## rhombohedral TaAg3SSe3 (R3m, #160), Au_Ag center, 1 of 12 replaced
DD-RSH-CAM results
theoretical largest eigenvalue gap in the neighborhood of the Fermi level: 3.117 eV
theoretical highest occupied to lowest unoccupied eigenvalue gap: 3.117 eV

## orthorhombic TiO(SO4) (titanium oxide sulfate) (Pnma, #62), (100)-oriented surface, terminated by O over S, from the bulk band edges
HSE06 results
surface ionization potential: 9.75 eV

## monoclinic sodium lead sulfide (Na2Pb2S3) (C2/m, #12), under uniaxial strain of +0.75% in the [001] direction
PBEsol results
cell volume per atom: 28.4 Å3/atom

## tetragonal barium beryllium arsenide (BaBe2As2) (I4/mmm, #139)
MACE-MPA-0 (machine-learned potential) results
remark: without LO-TO splitting
ω_max(Γ): 544 cm⁻¹

## rhombohedral Ga2SrAs2O7 (R32, #155), Er_Sr center, optimal growth conditions for forming the defect
r2SCAN with HSE06 band edges results
remark: The perfect crystal gains by a distortion that a defect or a carrier set off in another calculation, so it is probably unstable at 0 K, and these numbers are for the undistorted form
ΔH_f (E_F = E_VBM + E_g/2): 2.40 eV

## amorphous HfO2, Os on Hf's site, mean over sites, Fermi level at the valence band's top, against hcp Os and hcp Hf
r2SCAN results
remark: the same calculation in HSE06 failed its lab check; a learned potential made the glass
defect formation energy E_f in the +2 charge state: 6.17 eV
defect formation energy E_f in the +1 charge state: 7.25 eV
defect formation energy E_f in the 0 charge state: 9.33 eV
defect formation energy E_f in the -1 charge state: 12.07 eV
defect formation energy E_f in the -2 charge state: 15.26 eV

## orthorhombic Ti-Ag-Al compound Ti4AgAl3 (Pmmm, #47)
r2SCAN results
theoretical band gap E_g: 0.00 eV

## triclinic Mo-Al compound Mo2Al13 (P-1, #2)
r2SCAN results
average interband dielectric loss factor ε″ over the 800–2500 nm band: 36

## tetragonal Pd-Bi compound Pd7Bi2 (P42/mnm, #136)
r2SCAN results
interband part of Im ε(ω) at a photon energy of 3 eV: 11
interband part of Im ε(ω) at a photon energy of 5 eV: 7.7

## tetragonal La-In-Sn compound La14InSn (P4/mmm, #123)
r2SCAN results
density of states at the Fermi level with spin-orbit coupling: 1.05 per eV per atom

## cubic Ag3SO4F (P-43m, #215), under uniaxial strain of -2% in the [110] direction
SevenNet-l3i5 (machine-learned potential) results
lowest zone-center optical phonon frequency (negative if imaginary): 35.17 cm⁻¹

## monoclinic terbium molybdenum silicide (Tb2Mo3Si4) (P21/c, #14)
r2SCAN results
electronic density of states at the Fermi level N(E_F): 0.34 per eV per atom

## triclinic Cu2Ti3VP6O24 (P1, #1)
r2SCANh results
E_form: -2.54 eV/atom

## hexagonal CdRbCO3F (P-6m2, #187)
r2SCAN results
cell volume per atom: 14.7 Å3/atom
lab value: CdRbCO3F (P-6c2): volume = 15.23 Å³/atom (293 K, diffraction)

## rhombohedral thallium cerium yttrium sulfide (Tl4Ce3YS8) (R-3m, #166)
r2SCAN+rVV10 results
energy separation to the next valence band of the same spin: 0.00 eV
E_VBM − E_VBM(opposite spin): 1.04 eV

## hexagonal Nb-Mn-Al compound Nb2Mn3Al (P63/mmc, #194)
r2SCAN results
cell volume per atom: 14.8 Å3/atom

## monoclinic SnHgAg2TeS3 (Cm, #8)
r2SCAN+rVV10 results
distance to the convex hull: 49 meV/atom
crystal binding energy relative to isolated atoms: 3.03 eV/atom
density: 6.05 g cm⁻³
formation energy with SOC: -0.243 eV/atom

## cubic Ca-Pb compound Ca3Pb (Pm-3m, #221), hole transport
r2SCAN with spin–orbit coupling results
remark: The undoped crystal's own electrons and holes change the coefficient by 10 μV/K or more up to 10²⁰ per cm³ at 300 K, up to 10²¹ at 600 K and up to 10²¹ at 900 K, and the second set's often at heavier doping and lower temperature too. Those values, of which some even have their sign reversed, hang on the overlap, and on giving electrons and holes the same relaxation time. r2SCAN can close a real gap. HSE06 gives these bands no gap
largest ratio of power factor to scattering time at 300 K: 10 ×10¹⁰ W/(m K² s)
largest ratio of power factor to scattering time at 600 K: 11 ×10¹⁰ W/(m K² s)
largest ratio of power factor to scattering time at 900 K: 5.9 ×10¹⁰ W/(m K² s)

## Cs2NaAs (P63/mmc)
PBEsol results
remark: doubtful: it relaxed to a cell whose proportions differ from the given one's by over 8%
Debye temperature Θ_D from the average sound velocity: 132.2 K

## hexagonal Sr-Ca-Pd-Sn compound SrCaPd4Sn2 (P-6m2, #187), Ga_Sn center, 1 of 8 replaced
vdW-DF2 results
remark: doubtful: it includes the strain energy of another functional's geometry
energy of substitution: -0.15 eV

## rhombohedral Sc-Fe-Zn compound Sc2FeZn3 (R-3m, #166)
r2SCAN results
reflectivity at 450 nm: 46 %
reflectivity at 550 nm: 53 %
reflectivity at 633 nm: 57 %
reflectivity at 650 nm: 58 %

## KAg2PS4 (I-42m), electrons
r2SCAN with spin–orbit coupling results
Seebeck coefficient α for a doping density of 1e+18/cm³ at 300 K: -323 μV K⁻¹
Seebeck coefficient α for a doping density of 1e+19/cm³ at 300 K: -144 μV K⁻¹
Seebeck coefficient α for a doping density of 1e+20/cm³ at 300 K: -39 μV K⁻¹

## orthorhombic magnesium germanium nitride (Pna21, #33)
AFQMC on cohesion (with the RPA's size correction) results
auxiliary-field QMC cohesive energy E_coh: 4.58 eV/atom
relative correlation contribution to the cohesive energy: 45 %

## orthorhombic Br (elemental bromine) (Cmce, #64)
r2SCAN+rVV10 results
principal EFG component V_zz at the Br site: 95.2 ×10²¹ V/m²
EFG asymmetry (Br): 0.22
magnitude of e²qQ/h at the Br site: 711 MHz
highest nuclear quadrupole resonance frequency of bromine: 358 MHz

## triclinic C14H16Cu2N8S4 (P-1, #2)
r2SCAN+D3(BJ) results
net magnetic moment μ: 0.05 μB/atom

## monoclinic CuNi2P2O8 (P21/c, #14), (011)-oriented surface, terminated by Ni over a half layer of O and O
r2SCAN+U results
lowest empty surface level below the bottom of the conduction band: 0.12 eV
average surface stress (f_xx + f_yy)/2 (positive in tension): 0.0 N/m

## Sc3CuO (Pm-3m)
r2SCAN results
first-neighbor distance r(Sc–O): 2.16 Å
first-neighbor distance r(Sc–Cu): 3.06 Å

## diamond cubic elemental silicon (Fd-3m, #227)
HSE06 with spin–orbit coupling results
electrical conductivity per relaxation time σ/τ of the undoped material at 600 K: 0.00024 ×10¹⁸ per Ω m s
electrical conductivity per relaxation time σ/τ of the undoped material at 900 K: 0.018 ×10¹⁸ per Ω m s

## hexagonal tantalum aluminum carbide (Ta3AlC2) (P63/mmc, #194)
r2SCAN results
free-carrier plasma frequency: 1.7 eV
Fermi velocity v_F (rms): 0.48 ×10⁶ m/s
density of states at the Fermi level for both spins: 0.06 per eV per atom
electron-phonon interaction constant λ_el-ph: 0.08
transport EPC parameter: 0.07
λ_tr-weighted median phonon energy: 18 meV

## monoclinic LiGeSeS (C2/m, #12)
HSE06 results
theoretical band gap E_g: 1.65 eV

## hexagonal scandium rhenium nitride (ScRe3N6) (P6322, #182), (11-23)-oriented surface
r2SCAN results
remark: may be polar
surface formation energy: 2.18 J/m2

## tetragonal Y-Ni-In compound Y2Ni2In (P4/mbm, #127)
r2SCAN results
Re ε_r at 633 nm wavelength: -4.6
imaginary permittivity ε″ at 633 nm: 19